At the PBE0@PBE level, a (110)-oriented cubic BAs surface [F-43m] (t_film = 10.1 Å) shows a calculated minimum direct band gap of 3.119 eV. Experiment gives bulk BAs (zinc blende, F-43m) a smallest direct gap of 4.12 eV (300 K, spectroscopic ellipsometry).